bcc Ag was studied in LDA, where its volume equals 16.1 Å³/atom. When Ag (Fm-3m) is measured, the volume is 17.06 Å³/atom (diffraction).
AlBP<sub>2</sub> (R3m) (under 4.5 GPa pressure) was studied in PBEsol+D3(BJ), where its volume equals 14.9 Å³/atom.
Within PBEsol, ordered In<sub>0.4</sub>Al<sub>0.6</sub>As<sub>0.2</sub>P<sub>0.8</sub> (R3m) (under biaxial strain of +1.6% in the (0001) plane) is found to have a volume of 23.3 Å³/atom.
Within r²SCAN, HgNa<sub>4</sub>Sb<sub>2</sub> (R-3m) is found to have a volume of 33.8 Å³/atom.
Within r2SCAN+rVV10, Cs<sub>5</sub>I<sub>6</sub>K (C2/m) is found to have a volume of 54.1 Å³/atom.
CaIn<sub>2</sub>Sb (P4/mmm) was studied in r²SCAN, where its volume equals 27.1 Å³/atom.
Within r2SCAN+rVV10, pyrochlore Ge<sub>2</sub>In<sub>2</sub>O<sub>7</sub> is found to have a volume of 10.4 Å³/atom. In the lab, Ge2In2O7 (C2/m) shows a volume of 12.73 Å³/atom (300 K, diffraction).
IrRh2Co2Ni3 (Fmmm) was studied in MACE-MPA-0 (machine-learned potential), where its volume equals 12.5 Å³/atom.
Within r²SCAN, Ba<sub>4</sub>O<sub>12</sub>PbZr<sub>3</sub> (Im-3m) (+1.6% [111] uniaxial strain) is found to have a volume of 15.2 Å³/atom.
Al<sub>2</sub>H<sub>6</sub>B<sub>3</sub>C<sub>3</sub>P<sub>5</sub>O<sub>20</sub> (P2<sub>1</sub>) was studied in HSEsol, where its volume equals 11.0 Å³/atom.
Within r2SCAN+rVV10, Bi<sub>3</sub>Pt<sub>2</sub>Sn (Pm) is found to have a volume of 25.5 Å³/atom.
Within LDA, Zr2RuVN4 (P3m1) is found to have a volume of 10.3 Å³/atom.
Hf<sub>2</sub>MoN (Immm) was studied in LDA, where its volume equals 15.3 Å³/atom.
Ce<sub>2</sub>IrPtSi<sub>2</sub> (Imm2) ((1+1) SL) was studied in r²SCAN, where its volume equals 20.5 Å³/atom.
Mo<sub>8</sub>O<sub>48</sub>PrSc<sub>15</sub> (Fmm2) was studied in r2SCANh, where its volume equals 11.8 Å³/atom.
Hf<sub>2</sub>N<sub>6</sub>ScZr<sub>3</sub> (C2/m) was studied in r²SCAN, where its volume equals 11.8 Å³/atom.